O3-lithium chromite by r2SCAN+U => Li root mean square displacement (1D RMSD) at 298 K 0.115 Å, Cr root mean square displacement (1D RMSD) at 298 K 0.055 Å, O root mean square displacement (1D RMSD) at 298 K 0.066 Å
SrCa(CO₃)₂ (R3̄, no. 148) by an estimate of Ce³⁺'s light (PBEsol ΔSCF and a learned potential's force constants) (remark: in a strongly distorted host) => Ce(III) luminescence Stokes shift (est.) 0.42 eV, estimated spectral width of each of the two luminescence bands of trivalent cerium at 300 K 259 meV
Ca₂Ag₂ZrSe₄S (Cm, no. 8) by r2SCAN => cell volume per atom 23.6 A^3/atom
tin(II) oxide carbodiimide (Sn₂O(CN₂)) (Pccn, no. 56), Si-on-N substitution by r2SCAN with HSE06 band edges => ZPL of the conduction-band-to-defect transition (initial charge state 0) 1.13 eV, d_FC (electron capture, initial charge state 0) 0.53 eV, mean energy of the phonons coupled to electron capture by a center of charge 0 52 meV, lower limit of the Huang-Rhys parameter for electron capture at q = 0 10.1, classical NMP barrier (e⁻ capture, initial charge state 0) 0.17 eV, free-to-bound emission peak (radiative electron capture, initial q = 0) 0.60 eV
BaSrSbI (R3m, no. 160) by LDA => ΔE_f -1.65 eV atom⁻¹
Ag₇Zn₄Al (C2/m, no. 12) by r2SCAN => ε″ (interband, 0.5 eV) 39, ε″ (interband, 0.75 eV) 23, ε″ (interband, 1 eV) 10, ε″ (interband, 1.25 eV) 6.4, ε″ (interband, 1.5 eV) 5.7, ε″ (interband, 2 eV) 9.2
MnSc₂S₄ (C2/m, no. 12) by r2SCAN => energy above hull (E_hull) 35 meV per atom, cohesive energy 5.17 eV atom⁻¹, mass density 3.20 g/cm^3; vs expt.: MnSc2S4 (spinel, Fd-3m): density = 3.03 g/cm³
MgIr₂Ga₃ (Cmmm, no. 65) by r2SCAN => N(E_F) 0.26 per eV per atom
cubic LaPd₃(111)/hexagonal AlN(101̄0) stack by r2SCAN+rVV10 with HSE06 band edges (remark: this method failed a lab check: a barrier's change between two metals on one substrate) => Schottky barrier to the conduction band 3.31 eV, Schottky barrier to the valence band 2.33 eV
alpha-PbO2-type tin(IV) oxide (Pbcn, no. 60), Sn vacancy by r2SCAN with HSE06 band edges => number of unpaired electrons per defect of charge +2 0.00, number of unpaired electrons per defect of charge +1 1, number of unpaired electrons per defect of charge 0 0.00, number of unpaired electrons per defect of charge -3 1, number of unpaired electrons per defect of charge -4 0.00
BSi₂P (I4̄2d, no. 122), As-on-P substitution, substituted fraction x = 1/16 by TPSSh => theoretical largest E_g near the Fermi energy 0.832 eV, theoretical ε(lowest unoccupied) − ε(highest occupied) 0.832 eV
spinel MgGa2O4 (Fd-3m), at 600 K by r2SCAN => phonon frequency at which cumulative κ_lat reaches 50% of the total 64 cm⁻¹, phonon frequency at which cumulative κ_lat reaches 90% of the total 164 cm⁻¹
Rh3PdPt3 (R-3) by r2SCAN + SOC => theoretical (BH)_max 45 kJ/m³, net spin magnetization 0.48 T
ScNbCN (P6̄m2, no. 187), periodic 2/2 multilayer by r2SCAN => DOS near E_F (about ±0.4 eV) 0.323 states/eV per atom
YPt4Zn2Al (R-3m) by r2SCAN => N(E_F) 0.39 per eV per atom
Y3RuPt2InSn2 (Amm2) by r2SCAN => occupation n_4d per Y atom 2.0, barycentre of the filled part of the Y 4d band referenced to the Fermi energy -2.61 eV, occupation n_4d per Ru atom 7.6, barycentre of the filled part of the Ru 4d band referenced to the Fermi energy -1.78 eV, occupation n_5d per Pt atom 9.0, barycentre of the filled part of the Pt 5d band referenced to the Fermi energy -3.43 eV